Computed values

Mo2B(101) [I4/mcm]/Ta2B(101) [I4/mcm] stack, fit 3 by r2SCAN+rVV10 -> interface separation energy 7.38 J m⁻², d_min (film–substrate) 2.01 Å, CPD 0.456 eV
Ag10InSn (C2/m), biaxially strained by +3% in the (001) plane by TM -> electronic DOS in a window of about ±0.4 eV centered on the Fermi energy 0.271 states/eV per atom
TlCuZrTe3 (P2_1/m) by r2SCAN+rVV10 -> mean Bader basin volume V_Bader of Tl 31.0 Å³, mean Bader basin volume V_Bader of Cu 15.3 Å³, mean Bader basin volume V_Bader of Zr 14.9 Å³, mean Bader basin volume V_Bader of Te 37.5 Å³
NaZnHSe (R-3m), evaluated at temperature T = 300 K by r2SCAN meta-GGA -> lattice heat conductivity 1.9 W/mK, kL (no isotope scattering) 1.9 W/mK, lattice thermal diffusivity αL 1.0 mm²/s, CV 1.82 MJ/(m³ K)
rock-salt DyAs by r2SCAN meta-GGA -> shortest Dy–As bond length 2.90 Å
Fr2Sr2Ta3O10 (I4/mmm) by r2SCAN+rVV10 -> bulk modulus B0 85 GPa
1L-SnS2/1L-MoTe2 by HSE06 with r2SCAN's spin-orbit shift (remark: unreliable, as it has next to no gap) -> calculated energy gap of the bottom layer 1.367 eV, calculated energy gap of the top layer 2.457 eV
BiNbO4 (P2/c), at the lattice parameters of InNbO4 by HSE06 hybrid DFT (remark: without LO-TO splitting) -> top zone-centre optical mode 829 cm-1 [measured: unstrained BiNbO4 (Pnna): highest zone-centre phonon 894 cm⁻¹ (powder, Raman scattering at room temperature)]
Zr2Cu2Zn15 (R-3m) by r2SCAN meta-GGA -> ε2 at 0.5 eV excluding the intraband (Drude) term 80, ε2 at 0.75 eV excluding the intraband (Drude) term 60, ε2 at 1 eV excluding the intraband (Drude) term 35, ε2 at 1.25 eV excluding the intraband (Drude) term 25, ε2 at 1.5 eV excluding the intraband (Drude) term 23, ε2 at 2 eV excluding the intraband (Drude) term 19
Ba3MgTiWO9 (P6_3mc) by r2SCAN meta-GGA (remark: without LO-TO splitting) -> top zone-centre optical mode 825 cm-1
SnO2 (P42/mnm), on the lattice of TiO2 by B3LYP -> calculated band-gap energy 5.0 eV [measured: unstrained SnO2 (rutile, P42/mnm): band gap 3.8 eV (powder, UV-vis-NIR diffuse reflectance)]
Zn6S3Se2Te (P3m1), biaxially strained by +0.75% in the (0001) plane by DFT (PBEsol) -> cell volume per atom 22 Å³/atom
RbMgTiBr6 (C2/c) by r2SCAN+U+rVV10 -> CBM effective mass 12.00 mₑ
ZrTiSi2O8 (Immm), at the lattice parameters of ZrTiGe2O8 by DD-RSH-CAM+SOC -> calculated band-gap energy 4.0 eV
Y2CdGe2 (P4/mbm), neutral missing Y atom (v_Y), μ_Y at the Y-rich limit by r2SCAN meta-GGA -> formation energy before relaxation 3.62 eV
AgScSi2O6 (C2/c), evaluated at temperature T = 300 K by r2SCAN meta-GGA -> median free path of the heat carriers 3.8 nm, v_median of heat-carrying phonons 2.3 km/s, median lifetime of heat-carrying phonons 1.6 ps
alpha-Al2O3, defect pair of a substitutional Mg impurity at the Al site and the Cu interstitial (Mg_Al–Cu_i) by HSE06 hybrid DFT (remark: the host may rearrange around Mg_Al–Cu_i(-2); Mg_Al–Cu_i can rearrange into a lower defect; shallow levels aren't counted) -> lowest stable charge state -2 e
Eu2Au2Sn5 (P21/m) by r2SCAN meta-GGA -> shortest Au–Sn bond length 2.73 Å, closest Sn–Sn contact distance 2.99 Å, shortest Eu–Sn bond length 3.29 Å, shortest Eu–Au bond length 3.32 Å
LaAgAl3 (Cmcm) by r2SCAN meta-GGA -> ε1 at 633 nm -2.2, imaginary permittivity ε″ at 633 nm 24
BaFe2Al9 (P6/mmm), (11-20) surface plane, top layer a half-occupied layer of Al, then 2 Al and BaFe2Al3 by r2SCAN meta-GGA -> Δz of surface Al (positive away from the slab center) -0.28 Å
Fe2InO4 (C2/m) by r2SCAN+U -> mean Bader basin volume V_Bader of Fe 9.6 Å³, mean Bader basin volume V_Bader of In 12.0 Å³, mean Bader basin volume V_Bader of O 13.3 Å³
RbAg3Cd(CN)6 (P312) by HSE06 hybrid DFT -> calculated band-gap energy 3.8 eV
Sc11Ga4SnO24 (P1) by HSE06 hybrid DFT -> bandgap calculated with spin–orbit coupling (SOC) 2.45 eV, density 4.61 g/cm³, energy relative to the most stable decomposition products 48 meV atom⁻¹
BaSiO3 (R-3m), Ba vacancy, site 6c at 0 0 0.21 by r2SCAN with HSE06 band edges -> full width at half maximum of the emission band at 300 K for electron capture at charge -1 0.79 eV
Rh8Pd (I4/mmm), (110) surface plane, slab thickness = 11.4 Å by WC -> work function 5.0 eV
Cu2GaAlSe4 (I-4) by HSE06 + spin-orbit coupling -> Seebeck coefficient α at 900 K without doping -667 uV/K
Nb2Ru3Zn (Cmmm) by r2SCAN meta-GGA -> absorptive part ε2 of the interband dielectric function averaged from 800 to 2500 nm 29
AgMg2GaTe4 (I-42m), missing Te atom (v_Te) by r2SCAN+rVV10 with HSE06 band edges -> full width at half maximum of the emission band at 300 K for hole capture at charge +1 0.43 eV
pseudobrookite-type Sc2TiO5 by r2SCAN meta-GGA -> E_hull 7 meV atom⁻¹, cohesive energy 7.02 eV/atom, density 3.62 g/cm³
ZnC (P63/mmc) by r2SCAN+rVV10 -> closest C–C contact distance 1.43 Å, closest Zn–Zn contact distance 2.47 Å
TiTaCd2 (P4/mmm) by MACE-MPA-0 (machine-learned potential) -> heat of formation 0.2 eV/atom
La2IrO6 (P2_1/c) by r2SCAN meta-GGA -> Bader partial charge averaged over La sites 2.22 e, Bader partial charge averaged over Ir sites 2.20 e, Bader partial charge averaged over O sites -1.11 e